Task: estimate the DFT (r2SCAN) result for CdAl2GeO6 (C2/c, no. 15).
Answer: energy above the ground-state hull 82 meV/atom, cohesive energy 5.34 eV/atom and volumetric mass density 4.62 g/cm^3

Q: What does MS0 give for ordered CdSi0.5Ge0.5P0.5Sb0.5As (P1, no. 1)?
A: The V/N is 25.2 Å3/atom.

Task: estimate the DFT (r2SCAN) result for silver aluminate (AgAlO2) (Pna2_1, no. 33).
Answer: maximum phonon frequency 911 cm-1, highest LO phonon frequency at Γ 911 cm-1, arithmetic mean of the phonon frequencies 368 cm-1, θ_D (from mean phonon frequency) 705 K, largest gap in the phonon spectrum 156 cm-1 and zero-point energy 68.3 meV/atom

Q: What does DFT (r2SCAN) give for a (103)-oriented surface of CaCu2Ge2 (I4/mmm, no. 139) (outermost layer Cu, subsurface Ge)?
A: The surface energy γ is 0.94 J m⁻².

Q: What does DFT (r2SCAN) give for Ti3Si2N6 (P-3m1, no. 164)?
A: The V/N is 10.3 Å3/atom.

Task: estimate the r²SCAN+rVV10 result for C18H10Cl2N2O4 (P2_1/c, no. 14) (at 6 GPa).
Answer: V/N 8.3 Å3/atom
In experiments on C18H10Cl2N2O4 (P21/c) at ambient pressure, the volume is 10.73 Å³/atom (300 K, diffraction).

Q: What does MACE-MPA-0 (machine-learned potential) give for a (010)-oriented surface of HfTiNiSi3 (Amm2, no. 38) (5.6 Å film)?
A: The surface energy γ is 1.88 J m⁻².

Task: estimate the r²SCAN+SOC result for a (010)-oriented surface of Rb2ZnAsH (P2_1/m, no. 11) (8.4 Å film).
Answer: VBM depth below vacuum 2.44 eV

Task: estimate the DFT (r2SCAN) result for Eu3(BO3)2 (C2/c, no. 15) (remark: One compound that might be among its lowest competing phases, Eu12O3(BO3)8 (structure by analogy, space group P-62m, with 47 atoms in its primitive cell), went uncalculated, so the energy above the hull may be too low).
Answer: energy above the ground-state hull 2 meV/atom

Q: What does hybrid DFT (HSE06) give for LaCm2N3 (C2/m, no. 12)?
A: The calculated bandgap E_g for a single spin orientation is 1.62 eV.

Q: What does DFT (PBEsol) give for rhombohedral bismuth ferrite (R3c, no. 161) (-1.5% uniaxial strain along [0001])?
A: The lowest ω_opt(Γ) (< 0 if imaginary) is 91.45 cm-1.

Task: estimate the DFT (r2SCAN) result for K2Nb3O5Cl7 (C2/c, no. 15).
Answer: m_h* along c 2.7 m_e and m_h* (∥ b) 3.5 m_e

Q: What does DFT (r2SCAN) give for BaLaMg6 (Amm2, no. 38)?
A: The abs(C_Q) for La is 22.4 MHz and the La NQR frequency ν_NQR (highest line) is 4.71 MHz.

Task: estimate the r²SCAN+rVV10 result for HfO2(001) (Pbca)/orthorhombic NiSi(001) (remark: this method missed its lab check).
Answer: static dielectric constant κ of the film's parent bulk crystal perpendicular to the interface 18.9 and high-frequency relative permittivity ε_∞ of the film's bulk crystal along the interface normal 4.77

Task: estimate the r²SCAN+rVV10 with HSE06 band edges result for Fe on the Ga site in Bi3GaS6 (Cmc2_1, no. 36) (remark: further charges may be stable).
Answer: ZPL (h⁺ capture at q = -1) 1.60 eV, d_FC (hole capture, initial charge state -1) 0.26 eV, mean phonon energy E_ph for capture of a hole by the -1 charge state 25 meV, HR factor S, lower limit (h⁺ capture, charge state -1) 10.3, classical barrier for nonradiative hole capture in charge state -1 1.73 eV and free-to-bound emission peak (radiative hole capture, initial q = -1) 1.34 eV

Q: What does rev-vdW-DF2+SOC give for Ti2VS2Se4 (P3m1, no. 156)?
A: The average DOS within approximately ±0.2 eV of the Fermi level is 0.413 states/eV per atom, the largest atomic spin magnetic moment is 0.686 μB and the maximum absolute local orbital moment is 0.017 μB.